DFT results

Li2CuSb (F-43m), +2% uniaxial strain along [111] by PBE0 => calculated bandgap energy 1.39 eV
Zn2P2S6 (C2/m) by HSE06 => calculated bandgap energy 3.12 eV; vs observed: band gap = 3.4 eV
K2LiNbO4 (Amm2) by r²SCAN => calculated bandgap energy 2.81 eV
Tl4InTe3 (I4/mcm) by HSE06 => calculated bandgap energy 0.00 eV
Na2NbSbO6 (P2_1/c) by HSE06 => calculated bandgap energy 4.33 eV
Rb2TlInSe4 (I-42m) by HSE06 => calculated bandgap energy 2.24 eV
ScRh6P4 (P-6m2) by r²SCAN => calculated bandgap energy 0.00 eV
AcOBr (P4/nmm) by r²SCAN => calculated bandgap energy 4.74 eV
B3PS2 (R3m) by HSE06 => calculated bandgap energy 2.28 eV
LiBaP (P4/nmm) by HSE06 => calculated bandgap energy 0.80 eV
cubic perovskite BaZrO3 by HSE06 => calculated bandgap energy 4.71 eV; vs observed: band gap = 4.74 eV (cubic perovskite, UV-visible transmittance)
VFe2In (Fm-3m) by r²SCAN (remark: doubtful: the gap is so narrow that the bands may be crossed or inverted) => calculated bandgap energy 0.12 eV
half-Heusler TiCoSb by WC => calculated bandgap energy 1.10 eV
O3-LiCoO2 by GW (G₀W₀@PBEsol) => calculated bandgap energy 1.86 eV
cubic BAs (F-43m), at 5 GPa by HSE06 => calculated bandgap energy 1.82 eV; vs observed: BAs (cubic (zinc blende), F-43m) at ambient pressure: band gap = 1.82 eV (single crystal, 300 K, UV-visible absorption)
ScCuS2 (P3m1), +1.6% uniaxial strain along [0001] by GW (G₀W₀@PBE) => calculated bandgap energy 1.68 eV; vs observed: unstrained ScCuS2 (P3m1): band gap = 1.8 eV (optical absorption)
YF3 (P31c) by DD-r²SCANH with spin-orbit coupling => calculated bandgap energy 13.00 eV
SiF4 (I-43m) by PBE => calculated bandgap energy 7.82 eV
Pb2ZnWO6 (R3) by an optimally tuned hybrid with spin-orbit coupling => calculated bandgap energy 3.67 eV
HfZr2S6, atomically thin sheet, uniaxially strained in-plane by +1.5%, normal to a shortest lattice vector by GLLB-SC => calculated bandgap energy 2.27 eV
Cs2Po (P4/nmm) by HSE06 => calculated bandgap energy 2.00 eV
ZnTe (F-43m), under biaxial strain of +1% in the (001) plane by PBEsol => calculated bandgap energy 1.17 eV; vs observed: unstrained ZnTe (cubic, F-43m): band gap = 2.25 eV (300 K)
LiBaAuC4 (C2) by DD-r²SCANH with spin-orbit coupling => calculated bandgap energy 4.23 eV
Ca3PdO4 (C2/m) by r²SCAN => calculated bandgap energy 1.14 eV